Calculated properties

PBEsol run on PdHg in P63/mmc finished: full-QHA αV/3 at 300 K (PBEsol) = 19.9 10⁻⁶/K, proportion of the positive thermal expansion contribution cancelled by negative-Grüneisen phonons at 300 K in PBEsol = 0.00 %
PBEsol run on lutetium pyrosilicate in C2/m finished: full-QHA αV/3 at 300 K (PBEsol) = 2.0 10⁻⁶/K, proportion of the positive thermal expansion contribution cancelled by negative-Grüneisen phonons at 300 K in PBEsol = 40 % [experiment: linear thermal expansion coefficient 5.4 10⁻⁶/K (polycrystal, 295 to 1523 K, dilatometry up to 1250 °C)]